Calculated properties

compound	space group	theory	formation energy per atom [eV/atom]	expt.
Nb₃TiRh₂	P4mm	r2SCAN	-0.3	-
Lu₅YO₉	P31m	PBEsol	-3.6	-
La2MgGa6	P-3m1	r2SCAN	-0.6	-
Ca₃Pt₈Ge	R3m	r2SCAN	-0.8	-
Pt₃In₂Si	Cmcm	r2SCAN	-0.7	-
EuRuGa	P4/nmm	r2SCAN	-0.4	-
CaF2-type nickel disilicide	-	LDA	-0.5	formation enthalpy -87.7 kJ/mol (thermochemical value of Oelsen and Samson-Himmelstjerna)
Ca₂Sn₂Te₃Se	P4mm	r2SCAN+rVV10	-1.2	-
Li₃PdNp₂S₆	C2/m	r2SCAN	-1.5	-
SrLaAuTe₃	P2₁/m	r2SCAN+rVV10	-1.4	-
Rb₂HgGeTe₄	I4̄2m	r2SCAN+rVV10	-0.6	-
Ba₆NiPt₂	C2/m	r2SCAN+rVV10	-0.4	-